Computed values

| Compound | Space group | System | Functional | Remark | Result | experiment |
|---|---|---|---|---|---|---|
| monoclinic CuAu2Zn6 | C2/m, #12 | - | r2SCAN | - | density of states at the Fermi level 0.22 per eV per atom | - |
| orthorhombic Ca(VO)2(PO4)2 | Fdd2, #43 | - | r2SCAN+U | - | electron m* (∥ a) 1.3 m_e; electron m* (∥ c) 3.4 m_e | - |
| tetragonal La2Co2GeSi | P4mm, #99 | - | r2SCAN | - | atomic volume 20.5 Å^3/atom | - |
| trigonal NaCaPuCl6 | P-31c, #163 | - | r2SCAN+U | - | atomic volume 28.9 Å^3/atom | - |
| orthorhombic Sr2MgIrGa2 | Ibam, #72 | 193Ir Mössbauer spectroscopy | r2SCAN | - | isomer shift at Ir nuclei with respect to a metallic Ir absorber -0.05 mm/s | - |
| cubic Ni4BiSb12 | Im-3, #204 | - | r2SCAN | - | N(EF) including spin-orbit coupling 0.57 per eV per atom | - |
| orthorhombic Ag5Al6 | Immm, #71 | - | PBEsol+SOC | - | theoretical band gap Eg 0.00 eV | - |
| LiCaHg | Cmcm | - | r2SCAN | - | fraction of daylight transmitted by a 10-nm-thick film 40 %; hyperbolic bandwidth 0.00 eV; average interband ε₂ between 800 and 2500 nm 45 | - |
| tetragonal AgGa5Bi | P4/mmm, #123 | - | r2SCAN | - | density of states at the Fermi level 0.34 per eV per atom | - |
| tetragonal Sr2GaNbO6 | I4/m, #87 | N atom occupying an O lattice site (NO), site 4e at 0 0 0.25 | r2SCAN with HSE06 band edges | - | number of unpaired electrons in the +3 charge state 2; number of unpaired electrons in the +2 charge state 1; number of unpaired electrons in the 0 charge state 1; number of unpaired electrons in the -1 charge state 0.00 | - |
| hexagonal Dy5Si3B | P6_3/mcm, #193 | - | r2SCAN | - | Dy 5d projected DOS at the Fermi level (states/eV per Dy atom) 0.82; Si 3p projected DOS at the Fermi level (states/eV per Si atom) 0.41; B 2p projected DOS at the Fermi level (states/eV per B atom) 1.07 | - |
| tetragonal AgAu4Zn3 | P4/mmm, #123 | - | r2SCAN | - | ε″ (interband, 0.5 eV) 80; ε″ (interband, 0.75 eV) 29; ε″ (interband, 1 eV) 13; ε″ (interband, 1.25 eV) 8.6; ε″ (interband, 1.5 eV) 5.2; ε″ (interband, 2 eV) 7.1 | - |
| orthorhombic La4FeSb2Se10 | Pbcm, #57 | - | r2SCAN+rVV10 | - | E above hull 5 meV per atom; cohesive energy of the solid 4.72 eV/atom; mass density 6.36 g/cc; SOC-corrected formation energy -1.512 eV/atom | - |
| triclinic C16H12CoN8 | P-1, #2 | - | r2SCAN+rVV10 | - | effective hole mass 13° away from the [011] direction 1.6 m_e; effective hole mass 26° away from the [01−1] direction 3.6 m_e | - |
| tetragonal Sc2HfSnC | P4/mmm, #123 | - | PBEsol | - | B0 124 GPa | - |
| wurtzite MgTe | P63mc | - | GW (G0W0 from HSE06) | - | theoretical band gap Eg 4.16 eV | band gap = 3.49 eV (β, wurtzite, direct) |
| tetragonal Sc4TaCo5 | P4/mmm, #123 | - | r2SCAN | - | electric field gradient Vzz at Ta 15.3 ×10²¹ V/m²; asymmetry parameter of the electric field gradient at Ta 0.00; size of the Ta NMR quadrupolar coupling CQ 1176 MHz; highest NQR transition frequency for Ta 252 MHz | - |
| orthorhombic zinc germanium dinitride | - | +2% uniaxial strain along [100] | PBEsol | - | low-frequency dielectric constant 10.8 | - |
| orthorhombic LaAgZn | Imm2, #44 | - | r2SCAN | - | unscreened free-carrier plasma energy ħω_p 3.37 eV; lowest bare plasma energy over all polarisations 2.59 eV; lowest volume plasmon energy Ep 11.48 eV; Q_LSP (−ε′/ε″) at 633 nm 0.71; total solar absorptance of an opaque surface 33 %; fraction of daylight transmitted by a 10-nm-thick film 35 % | - |
| monoclinic Mo3O5 | P2_1/c, #14 | - | r2SCAN+U | - | mass density 6.47 g/cc; E_hull (compound itself excluded from the hull) 43 meV per atom; total DOS at the Fermi energy 0.02 per eV per atom | - |
| CaC2 | P42/mnm | - | BEEF-vdW | - | atomic volume 17.6 Å^3/atom | CaC2 (P-1): volume = 16.32 Å³/atom (diffraction) |
| triclinic Be2SnSiSbAs3 | P1, #1 | - | r2SCAN | - | mh* (harmonic average over directions) 0.176 m_e; Hill-averaged shear modulus GH 48.50 GPa; polycrystalline Young's modulus (Hill) 118.1 GPa; enthalpy of mixing ΔH_mix from the I-4 end members Be2SnSiAs4 and Be2SnSiSb4 22.21 meV per atom; polycrystalline Poisson's ratio ν (Hill average) 0.217; vL (polycrystal) 5.272 km/s | - |
| YZn17Al | R3m | - | r2SCAN | - | nearest-neighbour spacing d(Zn–Zn) 2.51 Å; dNN(Zn–Al) 2.73 Å; dNN(Y–Zn) 3.09 Å | - |
| triclinic FeSn2F6 | P-1, #2 | - | r2SCAN+U+rVV10 | - | elastic constant C45 -0.2 GPa; elastic constant C46 -1.6 GPa; elastic constant C56 1.1 GPa | - |
| monoclinic ZrO2 | P21/c | interstitial Al, in the growth that favours it most | r2SCAN with HSE06 band edges | further charges may be stable | formation energy ΔEf with the Fermi level at the center of the bandgap -1.06 eV | - |
| orthorhombic Ba5In4Te4Se7 | Imm2, #44 | - | r2SCAN+rVV10 | - | average atomic basin volume of barium from Bader analysis 28.2 Å3; average atomic basin volume of indium from Bader analysis 22.2 Å3; average atomic basin volume of tellurium from Bader analysis 46.2 Å3; average atomic basin volume of selenium from Bader analysis 37.5 Å3 | - |
| Ti2PdN | Cmcm | - | r2SCAN | - | reflectivity at 450 nm 53 %; reflectivity at 550 nm 54 %; reflectivity at 633 nm 55 %; reflectivity at 650 nm 56 % | - |
| monoclinic Hf2Zr2C3 | C2/m, #12 | - | PBEsol + SOC | - | superconducting Tc for a Coulomb pseudopotential of 0.10 0.16 K; superconducting Tc for a Coulomb pseudopotential of 0.16 0.00 K | - |
| alpha-Sr2VO4 | I4/mmm | - | PBEsol+U | - | wavenumber of the most intense infrared band 127 cm-1; infrared intensity IIR of the strongest IR-active phonon 2549 km/mol; ΣI_IR 9125 km/mol; max. polar LO freq. 701 cm-1 | - |
| fluorite-type SrCl2 | Fm-3m | - | HSE06+D3 | - | atomic volume 28.2 Å^3/atom | volume = 28.30 Å³/atom (diffraction) |
| monoclinic Li2HfSSe2 | C2/m, #12 | - | MACE-MPA-0 (machine-learned potential) | - | minimum optical phonon frequency ω_min at the Γ point (imaginary modes negative) -108.3 cm-1 | - |
| Gd4Hf3O12 | P-1 | at 300 K | r2SCAN | - | percentage ratio of third-order to harmonic forces under classical thermal sampling 14; percentage share of four-phonon interactions in the scattering of heat-conducting phonons 4; percentage contribution of tunneling to thermal conductivity 7 | - |